SrAg2GeSe2S2 (C2); r2SCAN meta-GGA; volume 24.2 Å³ per atom
Zr2CuP (Amm2); PET-OMat-S (machine-learned potential); volume 17.2 Å³ per atom
LaPb (#221); DFT (PBEsol); volume 31.0 Å³ per atom
ZrNi4Au (#216); HSE06 hybrid DFT; volume 12.9 Å³ per atom
Cu3Sn (#194), (11-20)-plane biaxial strain: +2.4%; DFT-LDA; volume 13.8 Å³ per atom [measured: unstrained Cu3Sn (Cmcm): volume = 14.29 Å³/atom (293 K, diffraction)]
CaMg2NpO6 (#146); r2SCAN meta-GGA; volume 12.4 Å³ per atom
CeAl2Ge2 (P-3m1); r2SCAN meta-GGA; volume 22.0 Å³ per atom
SrMg2H6 (#123), at 4 gigapascals; MACE-MPA-0 (machine-learned potential); volume 11.9 Å³ per atom